the RPA on formation and cohesion (on r2SCAN's orbitals) gives rock-salt CaS [Fm-3m] a formation energy by the RPA of -2.45 eV per atom and a cohesive energy by the RPA of 4.60 eV per atom. When it is measured, the formation enthalpy is -480 kJ/mol (298 K) and the cohesive energy is 228 kcal/mol (298 K).
the RPA on formation and cohesion (on r2SCAN's orbitals) gives orthorhombic hafnium zirconium nitride Hf2ZrN4 [#63] (remark: from hcp Zr) a formation energy by the RPA of -1.72 eV per atom.
the RPA on formation and cohesion (on r2SCAN's orbitals) gives Ti2ZnN [P63/mmc] (remark: from hcp Ti) a formation energy by the RPA of -1.03 eV per atom.
the RPA on formation and cohesion (on r2SCAN's orbitals) gives tetragonal HgNa2GeSe4 [#82] a formation energy by the RPA of -0.72 eV per atom and a cohesive energy by the RPA of 2.69 eV per atom.
the RPA on formation and cohesion (on r2SCAN's orbitals) predicts that tetragonal niobium copper germanide NbCuGe [#129] has a formation energy by the RPA of -0.36 eV per atom and a cohesive energy by the RPA of 5.06 eV per atom.
the RPA on formation and cohesion (on r2SCAN's orbitals) gives Rh3PtAl4 [P4/mmm] a formation energy by the RPA of -1.06 eV per atom and a cohesive energy by the RPA of 5.49 eV per atom.